Calculations on CdK2NiS4Sr (Cm) with PBEsol+DMFT yield an electronic heat capacity coefficient γ of 59.220 mJ/(mol K²). With DFT (r2SCAN), we obtain for NiRh3Y4 (Pmmm) an energy above hull of 18 meV/atom, a cohesive energy of 5.41 eV/atom, a states at Fermi level of 0.54 per eV per atom, an unenhanced Sommerfeld coefficient of 10.24 mJ/(mol K²) and a density of 7.60 g/cm³. With DFT (r2SCAN), we obtain for Ti5Nb5Ge6 (Amm2) an energy above hull of 46 meV/atom, a cohesive energy of 5.55 eV/atom, a states at Fermi level of 0.68 per eV per atom, an unenhanced Sommerfeld coefficient of 25.6 mJ/(mol K²) and a density of 7.27 g/cm³. Calculations on CoMg2Zn3 (R-3m) with PBEsol+DMFT yield an electronic heat capacity coefficient γ of 9.870 mJ/(mol K²). Calculations on CuMnPdPt (F-43m) with DFT (r2SCAN) yield an energy above hull of 33 meV/atom, a cohesive energy of 4.64 eV/atom, a states at Fermi level of 0.22 per eV per atom, an unenhanced Sommerfeld coefficient of 2.04 mJ/(mol K²), a density of 12.4 g/cm³ and a formation energy with spin-orbit coupling of -0.395 eV/atom. With DFT (r2SCAN), we obtain for Co5P3Sc (Pnma) an energy above hull of 0.0 meV/atom, a cohesive energy of 4.99 eV/atom, a states at Fermi level of 0.27 per eV per atom, an unenhanced Sommerfeld coefficient of 5.76 mJ/(mol K²) and a density of 6.95 g/cm³. With r²SCAN+rVV10, we obtain for a-Te-S-Sb (38 at.% S and 13 at.% Sb, balance Te) (remark: a learned potential made the glass) a vibrational entropy at 300 K of 5.24 k_B per atom and a zero-point energy of 25.3 meV/atom. With DFT (r2SCAN), we obtain for LaCo3Sn2 (P63/mmc) an energy above hull of 184 meV/atom, a cohesive energy of 4.28 eV/atom, a states at Fermi level of 0.76 per eV per atom, an unenhanced Sommerfeld coefficient of 10.74 mJ/(mol K²), a density of 7.82 g/cm³ and a formation energy with spin-orbit coupling of -0.180 eV/atom. With PBEsol+DMFT, we obtain for CoNiGe (P-62m) an electronic heat capacity coefficient γ of 9.750 mJ/(mol K²). With DFT (r2SCAN), we obtain for CuIrMgTi (F-43m) an energy above hull of 70 meV/atom, a cohesive energy of 4.82 eV/atom, a states at Fermi level of 0.56 per eV per atom, an unenhanced Sommerfeld coefficient of 5.28 mJ/(mol K²), a density of 9.35 g/cm³ and a formation energy with spin-orbit coupling of -0.456 eV/atom. With DFT (r2SCAN), we obtain for Ba (Im-3m) a vibrational entropy (50 K) of 19.5 J/(mol K), a vibrational entropy (100 K) of 35.2 J/(mol K), a vibrational entropy (200 K) of 52.0 J/(mol K), a vibrational entropy (298 K) of 61.9 J/(mol K), a vibrational entropy (600 K) of 79.3 J/(mol K) and a vibrational entropy (1000 K) of 92.0 J/(mol K). In experiments on it, the standard entropy is 62.5 J/(mol K) (298.15 K). With DFT (r2SCAN), we obtain for β-SeTi2 a vibrational entropy (50 K) of 3.6 J/(mol K), a vibrational entropy (100 K) of 19.8 J/(mol K), a vibrational entropy (200 K) of 55.2 J/(mol K), a vibrational entropy (298 K) of 81.3 J/(mol K), a vibrational entropy (600 K) of 131.1 J/(mol K) and a vibrational entropy (1000 K) of 168.6 J/(mol K). With r²SCAN+rVV10, we obtain for BiSb11 (Cm) an energy above hull of 5 meV/atom, a cohesive energy of 2.77 eV/atom, a states at Fermi level of 0.04 per eV per atom, an unenhanced Sommerfeld coefficient of 1.1 mJ/(mol K²), a density of 6.88 g/cm³ and a formation energy with spin-orbit coupling of 0.007 eV/atom. Calculations on rock-salt ClRb (Fm-3m) with PET-OMAD-S (machine-learned potential) yield a mean linear thermal expansion coefficient at 300 K of 37.38 10⁻⁶/K, a mean Grüneisen parameter at 300 K of 1.563, a heat capacity at constant pressure at 300 K of 51.60 J/(mol K) and an entropy at 298.15 K of 95.84 J/(mol K). Measurements on it find a linear thermal expansion coefficient of 36 10⁻⁶/K (NaCl type), a Grüneisen parameter of 1.549 (rock salt, 300 K), a heat capacity of 52.4 J/(mol K) (298.15 K, evaluated compilation) and a standard entropy of 95.9 J/(mol K) (298 K). With DFT (r2SCAN), we obtain for Y3GaC3 (Pmma) an energy above hull of 6 meV/atom, a cohesive energy of 5.98 eV/atom, a states at Fermi level of 0.30 per eV per atom, an unenhanced Sommerfeld coefficient of 4.97 mJ/(mol K²) and a density of 4.98 g/cm³. With DFT (r2SCAN), we obtain for Ba4Pd3NbO12 (R-3m) an energy above hull of 25 meV/atom, a cohesive energy of 5.13 eV/atom, a states at Fermi level of 0.18 per eV per atom, an unenhanced Sommerfeld coefficient of 8.4 mJ/(mol K²) and a density of 6.78 g/cm³. Calculations on AlAs2NaRb2 (Ibam) with r²SCAN+rVV10 yield a vibrational entropy (50 K) of 36.6 J/(mol K), a vibrational entropy (100 K) of 94.8 J/(mol K), a vibrational entropy (200 K) of 178.8 J/(mol K), a vibrational entropy (298 K) of 234.6 J/(mol K), a vibrational entropy (600 K) of 336.0 J/(mol K) and a vibrational entropy (1000 K) of 412.2 J/(mol K). Calculations on Co8MnS8 (Fm-3m) with DFT (r2SCAN) yield an energy above hull of 115 meV/atom, a cohesive energy of 4.24 eV/atom, a states at Fermi level of 0.49 per eV per atom, an unenhanced Sommerfeld coefficient of 19.7 mJ/(mol K²) and a density of 5.18 g/cm³. Calculations on Mn3Nb5 (P4/mmm) with DFT (r2SCAN) yield a cohesive energy of 5.17 eV/atom, a states at Fermi level of 0.46 per eV per atom, an unenhanced Sommerfeld coefficient of 8.64 mJ/(mol K²) and a density of 8.57 g/cm³. With DFT-PBEsol, we obtain for B2 CoGa a mean linear thermal expansion coefficient at 300 K of 11.74 10⁻⁶/K, a mean Grüneisen parameter at 300 K of 2.090, a heat capacity at constant pressure at 300 K of 48.06 J/(mol K) and an entropy at 298.15 K of 58.18 J/(mol K). Calculations on O12S3Y2 (R-3c) with DFT (r2SCAN) yield an isochoric heat capacity (50 K) of 76 J/(mol K), an isochoric heat capacity (100 K) of 143 J/(mol K), an isochoric heat capacity (200 K) of 221 J/(mol K), an isochoric heat capacity (298 K) of 274 J/(mol K), an isochoric heat capacity (600 K) of 360 J/(mol K) and an isochoric heat capacity (1000 K) of 398 J/(mol K). In the lab, O12S3Y2 (phase not stated) shows a heat capacity of 61.5 cal/(mol K) (273 to 373 K, mean over the temperature range). With r²SCAN, quasi-harmonic to first order, at constant pressure, with the electrons' part, if any, we obtain for FGe4Na5Nd4O16 (I-4) a heat capacity at constant pressure at 300 K by r2SCAN of 612 J/(mol K). With PET-MAD, harmonic, on a structure that the potential relaxed and DFT didn't, we obtain for C2HfO5 (C2/c) a ratio of the lowest phonon gap's upper edge to its lower (1 if there is no gap) by a learned potential of 1.16, a zero-point energy by a learned potential of 106.0 meV per atom and a vibrational entropy at 298 K by a learned potential of 134.4 J/(mol K). With r²SCAN+rVV10, we obtain for La2SnSe5 (Pbam) an energy above hull of 0.0 meV/atom, a cohesive energy of 4.85 eV/atom, a states at Fermi level of 0.05 per eV per atom, an unenhanced Sommerfeld coefficient of 0.88 mJ/(mol K²), a density of 6.44 g/cm³ and a formation energy with spin-orbit coupling of -1.665 eV/atom. Measurements on La2SnSe5 (tetragonal) find a density of 6.23 g/cm³. Calculations on As2La4SSb (Imma) with r²SCAN+rVV10 yield an energy above hull of 34 meV/atom, a cohesive energy of 5.52 eV/atom, a states at Fermi level of 0.29 per eV per atom, an unenhanced Sommerfeld coefficient of 5.52 mJ/(mol K²), a density of 5.99 g/cm³ and a formation energy with spin-orbit coupling of -1.907 eV/atom. Calculations on MnPd5 (P-62m) with DFT (r2SCAN) yield an energy above hull of 30 meV/atom, a cohesive energy of 4.19 eV/atom, a states at Fermi level of 0.76 per eV per atom, an unenhanced Sommerfeld coefficient of 10.68 mJ/(mol K²) and a density of 10.86 g/cm³. Calculations on Mg4Se5Zn (R3m) with r²SCAN, harmonic yield a vibrational entropy at 298 K by r2SCAN of 331 J/(mol K), a highest phonon at Γ without the LO shift by r2SCAN of 335 cm⁻¹, a most imaginary phonon (negative, or 0 if there is none) by r2SCAN of 0 cm⁻¹, a lowest optical phonon at Γ (negative if imaginary) by r2SCAN of 34 cm⁻¹, a mean phonon frequency by r2SCAN of 184 cm⁻¹ and a zero-point energy by r2SCAN of 34.2 meV per atom. Calculations on CuRaS3 (P21) with r²SCAN+rVV10 yield an energy above hull of 77 meV/atom, a cohesive energy of 4.03 eV/atom, a states at Fermi level of 0.58 per eV per atom, an unenhanced Sommerfeld coefficient of 6.90 mJ/(mol K²), a density of 5.06 g/cm³ and a formation energy with spin-orbit coupling of -1.026 eV/atom. Calculations on a-Te-Sb-Sn (14 at.% Sb and 10 at.% Sn, balance Te) with r²SCAN+rVV10 (remark: a learned potential made the glass) yield a vibrational entropy at 300 K of 6.21 k_B per atom and a zero-point energy of 16.0 meV/atom. With r²SCAN+U, we obtain for CoF6Pt (R-3) an isochoric heat capacity (50 K) of 30.4 J/(mol K), an isochoric heat capacity (100 K) of 76.8 J/(mol K), an isochoric heat capacity (200 K) of 135.2 J/(mol K), an isochoric heat capacity (298 K) of 162.4 J/(mol K), an isochoric heat capacity (600 K) of 188.8 J/(mol K) and an isochoric heat capacity (1000 K) of 195.2 J/(mol K). Calculations on AlLa3O (Pm-3m) with r²SCAN+rVV10 yield an energy above hull of 0.0 meV/atom, a cohesive energy of 5.34 eV/atom, a states at Fermi level of 0.48 per eV per atom, an unenhanced Sommerfeld coefficient of 5.70 mJ/(mol K²) and a density of 6.04 g/cm³. With PBEsol+DMFT, we obtain for Co2Pt (I41/amd) an electronic heat capacity coefficient γ of 48.09 mJ/(mol K²).